r2SCAN+rVV10 predicts that TlBO2 (P21) has an atomic volume of 16 Å3/atom. Measurements on TlBO2 (P41) find a volume of 15.91 Å³/atom (diffraction).

LDA+U gives Ba2TiPbO6 (Amm2) (+1.5% biaxial strain in the (001) plane) (remark: doubtful) a harmonic mean of the directional hole effective masses of 0.573 m_e.